formula & symmetry & system & theory & remark & result & experimental value \\
\hline
B1 AgF & - & CB electrons & r²SCAN + spin-orbit coupling & The undoped crystal's own electrons and holes change the coefficient by 10 μV/K or more up to 10²⁰ per cm³ at 300 K, up to 10²⁰ at 600 K and up to 10²⁰ at 900 K, and the second set's often at heavier doping and lower temperature too. Those values, of which some even have their sign reversed, hang on the overlap, and on giving electrons and holes the same relaxation time. r2SCAN can close a real gap. HSE06 gives these bands a gap of 1.31 eV & highest power factor over relaxation time (300 K) 1.7 ×10¹⁰ W/(m K² s); highest power factor over relaxation time (600 K) 5.0 ×10¹⁰ W/(m K² s); highest power factor over relaxation time (900 K) 8.8 ×10¹⁰ W/(m K² s) & - \\
Cl$_{6}$Li$_{2}$SbTl & No. 148 & - & r²SCAN+rVV10 & - & mean Bader basin volume (Li) 3.7 Å³; mean Bader basin volume (Tl) 33.0 Å³; mean Bader basin volume (Sb) 18.3 Å³; mean Bader basin volume (Cl) 31.7 Å³ & - \\
BMnO$_{4}$Sr & No. 62 & - & r²SCAN+U & - & energy above hull 0.0 meV/atom; density 4.36 g/cm³ & - \\
Bi$_{2}$Te$_{3}$ & No. 160 & - & r²SCAN+rVV10 and r²SCAN & - & mean electronic permittivity 18.95 & Bi2Te3 (R-3m): electronic permittivity = 85 (single crystal, in the basal plane, infrared optics) \\
Cu3Sc2InO6 & C2/m & - & HSE06 & - & density 5.181 g/cm³; mean distance to the nearest neighbour 1.911 Å; lattice constant a 5.636 Å; lattice constant b 9.763 Å; lattice constant c 6.024 Å; β of the conventional cell 108.1 ° & - \\
BaIn$_{3}$Ni & No. 107 & - & r2SCAN & - & states at the Fermi level per eV per atom of its element (Ba 5d) 0.62; states at the Fermi level per eV per atom of its element (Ni 3d) 0.71; states at the Fermi level per eV per atom of its element (In 5s) 0.057; states at the Fermi level per eV per atom of its element (In 5p) 0.45 & - \\
CuZnF6 & R-3 & at 300 K & r2SCAN & - & median free path (heat carriers) 19 nm; median speed (heat carriers) 3.0 km/s; median lifetime (heat carriers) 6.1 ps & - \\
Br$_{4}$CsI & No. 15 & - & r²SCAN+rVV10 & - & electron effective mass 2.70 m_e & - \\
Ag$_{3}$Al$_{4}$ & No. 166 & (11$\bar{2}$0) slab, 5.9-Å-thick slab & r2SCAN & doubtful: the cells may differ in a second way, such as a distortion that only some of them made, so their differences needn't come from the stated change & mean distance to the nearest neighbour 2.598 Å; shortest distance between two atoms 2.576 Å & - \\
ScAlCO & P63mc & - & r2SCAN & - & electronic permittivity by r2SCAN 7.02 & - \\
stannite Cu$_{2}$GeSe$_{4}$Zn & No. 121 & CB electrons & r²SCAN + spin-orbit coupling & The undoped crystal's own electrons and holes change the coefficient by 10 μV/K or more up to 10¹⁸ per cm³ at 300 K, up to 10¹⁹ at 600 K and up to 10²⁰ at 900 K, and the second set's often at heavier doping and lower temperature too. Those values hang on the gap, and on giving electrons and holes the same relaxation time. r2SCAN usually makes a gap too narrow. HSE06 gives these bands a gap of 0.73 eV & highest power factor over relaxation time (300 K) 4.0 ×10¹⁰ W/(m K² s); highest power factor over relaxation time (600 K) 13 ×10¹⁰ W/(m K² s); highest power factor over relaxation time (900 K) 23 ×10¹⁰ W/(m K² s) & - \\
Ge(110) contacted by ScCu$_{2}$Ga & - & - & r²SCAN with HSE06 band edges & this method failed its lab check & electron barrier 0.49 eV; hole barrier 0.16 eV & - \\